Calculated properties

compound & symmetry & method & remark & highest zone-center phonon [cm-1] & expt. \\
\hline
NiRhSrBaO$_{6}$ & F$\bar{4}$3m & r2SCAN & without LO-TO splitting & 666 & - \\
germanium monophosphide & R3m & r2SCAN+rVV10 & without LO-TO splitting & 379 & GeP (C2/m): highest zone-centre phonon 375 cm⁻¹ (single crystal, polarised Raman) \\
HfAu4Zn3 & P4/mmm & PBEsol & without LO-TO splitting & 166 & - \\
elpasolite cesium sodium iron chloride & - & RPBE & without LO-TO splitting & 248 & highest zone-centre phonon 299.7 cm⁻¹ (single crystal, 110 K, polarised Raman scattering) \\